First-principles data

Fe2MnGe (F-43m, No. 216); r²SCAN; atomic volume 13 Å³ per atom
Nb2Pd6Pt (C2/m, No. 12); r²SCAN; atomic volume 15 Å³ per atom
Cs2HfSe3 (Cmcm, No. 63); r2SCAN+rVV10; atomic volume 36 Å³ per atom
La9Ni5O19 (Pmma); r²SCAN; atomic volume 13 Å³ per atom
CuZn2MnInO5 (R3m, No. 160); r2SCAN+U; atomic volume 13 Å³ per atom
Rb4CaBiI3 (P4/nmm, No. 129); r2SCAN+rVV10; atomic volume 47 Å³ per atom
Ta6Mn5Ir (Immm, No. 71); r²SCAN; atomic volume 14 Å³ per atom
NaSmP2S6 (P21/c, No. 14); HSEsol; atomic volume 22 Å³ per atom; vs expt.: volume 21.80 Å³/atom (diffraction)
YPt3P (I4mm); HSE06; atomic volume 17 Å³ per atom
La2RuIrB2N2 (P-4m2); r²SCAN; atomic volume 14 Å³ per atom
BaCa2InO4F (I4/mcm, No. 140); HSE06; atomic volume 15 Å³ per atom
V3Ni4Si4 (Immm, No. 71); r²SCAN; atomic volume 12 Å³ per atom
Mg2Rh (I4/mmm); r²SCAN; atomic volume 17 Å³ per atom
Sr3Al2As3P (C2, No. 5), uniaxial [100] strain of +1.2%; PET-OMat-S (machine-learned potential); atomic volume 27 Å³ per atom
C4H7I2NTe2 (Cc, No. 9), uniaxial [001] strain of +1.2%; r²SCAN; atomic volume 18 Å³ per atom
Zn2SnS4 (P-42m, No. 111); r²SCAN; atomic volume 22 Å³ per atom
RbCaTaS4 (P21/m, No. 11); r2SCAN+rVV10; atomic volume 28 Å³ per atom
Mg6AuAl3 (P63mc, No. 186); PBEsol; atomic volume 20 Å³ per atom
Sr5CaSn2O2 (I4/mmm, No. 139); MACE-MPA-0 (machine-learned potential); atomic volume 27 Å³ per atom
ScPt2Cd (P4/mmm, No. 123); PET-MAD-S 1.6 (machine-learned potential); atomic volume 17 Å³ per atom
Ba2PdF6 (Cmce, No. 64); r²SCAN; atomic volume 18 Å³ per atom; vs expt.: volume 18.02 Å³/atom (diffraction)
CaNiPd6 (Fm-3m, No. 225); r²SCAN; atomic volume 15 Å³ per atom
La3YAs4 (Cmmm, No. 65); HSE06; atomic volume 28 Å³ per atom
K2Ag2ThS4 (C2/m, No. 12); optB88-vdW; atomic volume 25 Å³ per atom